We ran r²SCAN+rVV10 on Cu2AuAgSr2Si4 (space group No. 21) and found that its volume is 18.5 Å³/atom. We ran r²SCAN+rVV10 on C (space group No. 69) and found that its volume is 8.8 Å³/atom. In the lab, it shows a volume of 8.74 Å³/atom (diffraction). We ran DFT-HSE06 on ScYNa2SeS3 (space group No. 6) and found that its volume is 22.2 Å³/atom. When Hf4MnFe3 (space group P4/mmm) is calculated with optPBE-vdW, the volume is 15.5 Å³/atom. We ran DFT-r2SCAN on Ni9TiGe2 (space group No. 123) and found that its volume is 11.1 Å³/atom. When TiHf3PoTe (space group No. 99) is calculated with r²SCAN+D4, the volume is 24.8 Å³/atom. When RhLi (space group No. 187) is calculated with DFT-r2SCAN, the volume is 13.1 Å³/atom. We ran r²SCAN+D3(BJ) on Zn4BeS3Te2 (space group No. 160) and found that its volume is 21.7 Å³/atom. We ran DFT-r2SCAN on CuPdMnGe2 (space group No. 119) and found that its volume is 16.0 Å³/atom. We ran DFT-r2SCAN on PtIr2Cr3Zr6 (space group No. 65) and found that its volume is 17.7 Å³/atom. When tetragonal YC2 (space group I4/mmm) is calculated with rev-vdW-DF2, the volume is 13.7 Å³/atom. When it is measured, the volume is 13.95 Å³/atom (diffraction). We ran r²SCAN+rVV10 on SnNiSb2S6 (space group No. 31) and found that its volume is 21.6 Å³/atom.